SrCaMnTiO6 [P21] by r2SCAN+U shifted to the HSE06 gap => onset of direct absorption at 1 per μm 3.19 eV, calculated onset above band gap 0.28 eV, onset of direct absorption at 10 per μm 3.46 eV, direct absorption at 589 nm 0.00 per μm, efficiency of an ideal solar cell 0.5 μm thick by direct absorption 2.9 %
BiScO4 (010) [P2/c], terminated by 2 O, with Bi beneath by r2SCAN => tensile surface stress averaged over directions 1.6 N/m
PbSb2O6-type CaSb2O6 [P-31m] by GW (G0W0 from r2SCAN) => calculated least direct gap 5.92 eV, quasiparticle weight at valence top 0.78, quasiparticle weight at conduction bottom 0.84, calculated band gap with spin-orbit coupling 5.60 eV, calculated least direct gap with spin-orbit coupling 5.93 eV; vs experimental value: band gap 5.0 eV (powder, optical)
Y2NiRh2Si3 [Amm2] by r2SCAN => colour CIELAB (L*) 76, colour CIELAB (a*) 2, colour CIELAB (b*) 8, colour CIELAB (C*) 9
FeRuPtGe [Pmn2_1] by r2SCAN => net moment 1.02 μB/atom
CsAgS [Cmcm] by r2SCAN+rVV10 => electron density of states mass 0.70 m_e, effective density of conduction states at 300 K 1.5e+19 per cm³, distance to the next conduction band 0.08 eV, hole mass 1.2 m_e, hole density of states mass 1.4 m_e, effective density of valence states at 300 K 4.1e+19 per cm³
Nd2InGe2 [P4/mbm] by r2SCAN => elastic constant (C11) 93.7 GPa, elastic constant (C12) 44.6 GPa, elastic constant (C13) 53.4 GPa, elastic constant (C33) 128 GPa, elastic constant (C44) 54.8 GPa, elastic constant (C66) 34.7 GPa
Hf7N8 [P-1] by r2SCAN, from the Fermi surface => mean plasma frequency 4.90 eV
La2PtAl6Si4 [R-3m] by r2SCAN => mean Bader charge (La) 1.45 e, mean Bader charge (Pt) -4.35 e, mean Bader charge (Al) 1.86 e, mean Bader charge (Si) -2.42 e
W2TiSiC4 [P3m1], +2% equibiaxial strain in (0001) by LDA => density of states within about 0.2 eV of the Fermi level 0.495 states/eV per atom
stibnite (Sb2S3), T/K = 300 by r2SCAN+rVV10 => frequency below which heat is carried (50%) 32 cm-1, frequency below which heat is carried (90%) 111 cm-1
RbAgC2 [P4/mmm] by r2SCAN => volume 26.8 Å³/atom
AgZn6Al [P4/mmm] by r2SCAN => electrons per atom (filled shells, Ag 4d) 9.8, band centre from the Fermi level (filled shells, Ag 4d) -5.68 eV, electrons per atom (filled shells, Zn 3d) 10, band centre from the Fermi level (filled shells, Zn 3d) -7.91 eV, electrons per atom (filled shells, Al 3p) 3.3, band centre from the Fermi level (filled shells, Al 3p) -4.38 eV
PbGaO(BO3) [Pnma], (001) surface, O-terminated, with Pb, B, 2 O, O and 2 Ga beneath, from the bulk band edges by HSE06 => surface electron affinity 3.69 eV
La2PtAl3 [R-3m], at 2 GPa by optB88-vdW => volume 21.2 Å³/atom
MgIn2SnAs4 [Aem2] by CAM-B3LYP (remark: doubtful: it includes the strain energy of another functional's geometry) => energy relative to the I-42m order 12.46 meV/atom
Ta2GaC (0001) [P6_3/mmc]/4H SiC (0001)A junction by r2SCAN+rVV10 => shortest distance across 2.31 Å, interface dipole 1.39 eV
KNaSO4 [P-3m1], electrons by HSE06 + SOC => Seebeck coefficient at 600 K (doping 1e+18 per cm³) -503 μV/K, Seebeck coefficient at 600 K (doping 1e+19 per cm³) -307 μV/K, Seebeck coefficient at 600 K (doping 1e+20 per cm³) -131 μV/K
InGaZnO4 [P2/m], defect pair of a hydrogen interstitial defect and a nitrogen-for-oxygen substitution, ordered alloy phase by HSE06 => metastable transition level above valence band (+4/+3) 0.59 eV, metastable transition level below conduction band (+4/+3) 2.39 eV, metastable transition level above valence band (+3/+2) 0.91 eV, metastable transition level below conduction band (+3/+2) 2.08 eV, metastable transition level above valence band (+2/+1) 0.40 eV, metastable transition level below conduction band (+2/+1) 2.58 eV
Rh2Ga9 [P2_1/c] by r2SCAN => resistivity times mean free path along worst axis 39.5 ×10⁻¹⁶ Ω m²
Cs2Mg(SeO3)2 [R-3m] by HSE06 => calculated least direct gap 6.02 eV, calculated band gap with spin-orbit coupling 6.00 eV
MgRu6P4 [P-6m2] by r2SCAN => plasma energy (a) 2.9 eV, plasma energy (c) 4.2 eV
CuGaF6 [R-3] by r2SCAN+U => bulk modulus 53 GPa
Sc2Rh3Ga (10-10) [P-3m1], 11.4 Å thick layer by vdW-DF2 => work function 3.71 eV
CsCl-type CsAu [Pm-3m] by PBE => calculated band gap 1.08 eV; vs experimental value: optical gap 2.6 eV (optical absorption)
Ti2Nb3Al3 [Pmmm] by r2SCAN => mean Bader basin volume (Ti) 11.8 Å³, mean Bader basin volume (Nb) 19.6 Å³, mean Bader basin volume (Al) 17.2 Å³
Ta2Rh2Pt [C2/m] by r2SCAN => resistivity times mean free path along worst axis 15.4 ×10⁻¹⁶ Ω m²
hexagonal Na3Sb [P6_3/mmc], 8 GPa by GW (G0W0 from HSE06) => calculated band gap 2.25 eV; vs experimental value: Na3Sb (hexagonal, Na3As type, P63/mmc): band gap 1.1 eV (n-type)
In2PaBr4Cl2 [C2/m] by r2SCAN+rVV10 => other spins edge below the valence band top 1.88 eV, other spins edge above the conduction band bottom 0.40 eV
powellite (CaMoO4), selenium-for-oxygen substitution, 1-in-16 replacement by GW (G0W0 from r2SCAN) => calculated widest gap near the Fermi level 4.193 eV, calculated gap between filled and empty levels 4.193 eV; vs experimental value: undoped CaMoO4 (tetragonal scheelite, I41/a): band gap 4.5 eV (single crystal, optical absorption)
CaIrGa3 [I4mm], on the lattice of CaIrSn3 by PBEsol (remark: doubtful: a control may not isolate what it is meant to, or may not be quite as described) => resistivity times mean free path, ρλ (along c) 17.11 10⁻¹⁶ Ω m²
CrPaAsO6 [P-31c] by r2SCAN+U => states at the Fermi level 0.080 per eV per atom